Computed values

| formula | space group | case | method | remark | result | lab value |
|---|---|---|---|---|---|---|
| Fm-3m PbSe(100) on P42/mnm GeO2(100) | - | - | r2SCAN+rVV10 with HSE06 band edges | - | ΔEv (film relative to the substrate) 4.10 eV | - |
| Cl1 Cs3 O1 | Pnma, no. 62 | - | r2SCAN+rVV10 | - | electron effective mass m* 0.39 m_0 | - |
| (100) As4 Ga5 P1 surface | I-4m2, no. 119 | 7.9 Å film | DFT-r2SCAN | - | calculated energy band gap 1.31 eV | bulk As4 Ga5 P1 (alloy, F-43m): band gap = 1.62 eV (300 K) |
| Cu1 Gd3 In2 Mg3 | P-62m, no. 189 | - | DFT-r2SCAN | - | electric field gradient Vzz at In -10.2 ×10²¹ V/m²; In quadrupolar asymmetry parameter ηQ 0.10; In NQCC (absolute value) 190 MHz; highest In NQR frequency 31.7 MHz | - |
| α-Al2O3 | R-3c | C on O's site next to interstitial Cu | DFT-HSE06 | the host may rearrange around C_O–Cu_i(+3); a level of C_O–Cu_i may be missing | (3+/+) thermodynamic transition level above the valence band edge 2.41 eV; (3+/+) thermodynamic transition level below the conduction band edge 5.70 eV | - |
| CsTmO2 | R-3m | - | DFT-r2SCAN | 4f levels left out | ΔE_hull 0.0 meV atom⁻¹; volumetric mass density 7.80 g/cm³ | - |
| Ir3 Mn1 | I4/mmm, no. 139 | - | DFT-r2SCAN | - | ρλ figure of merit along the worst transport axis 18.9 ×10⁻¹⁶ Ω m² | - |
| LaZnTl | P63/mmc | - | DFT-r2SCAN | - | N_5d(EF) of La in states/(eV·La atom) 0.59; N_4f(EF) of La in states/(eV·La atom) 0.046; N_3d(EF) of Zn in states/(eV·Zn atom) 0.007; N_6s(EF) of Tl in states/(eV·Tl atom) 0.008; N_6p(EF) of Tl in states/(eV·Tl atom) 0.20 | - |
| Br3 Cl1 Cs2 Ge1 | Immm, no. 71 | - | SCAN+rVV10 | - | calculated energy band gap 1.37 eV | - |
| Ga3 In1 O6 | P-1, no. 2 | O monovacancy, site 2i at 0.24 0.32 0.4 | r2SCAN with HSE06 band edges | further charges may be stable | zero-phonon line energy E_ZPL for capture of a hole by the defect with charge 0 2.37 eV; structural relaxation energy after a defect of charge 0 captures a hole 1.05 eV; mean phonon energy ħω for hole capture at q = 0 43 meV; lower limit of the Huang-Rhys parameter for hole capture at q = 0 24.3; classical energy barrier for hole capture by multiphonon emission at charge 0 0.42 eV; luminescence band maximum for radiative capture of a hole by the defect with charge 0 1.32 eV | - |
| Ag1 Sr4 | Fdd2, no. 43 | - | DFT-r2SCAN | metallic, and in good metals electrons carry most of the heat | Pugh's ductility index (B/G) 2.34; speed of sound (longitudinal) 2.75 km/s; S-wave velocity VS 1.43 km/s; average sound velocity 1.60 km/s; T_Debye 130 K; theoretical minimum κL 0.23 W/mK | - |
| Cr3S4 | I41/amd | double counting: fixed, bands: pbesol, kelvin: 300 | PBEsol+DMFT at 300 K with a fixed double counting, paramagnetic | - | gap in the paramagnetic DMFT spectral function 0.0 eV; max. long-lived local moment mz (DMFT, PM phase) 3.88 μ_B; largest instantaneous local magnetic moment along one axis from DMFT 4.00 μ_B | - |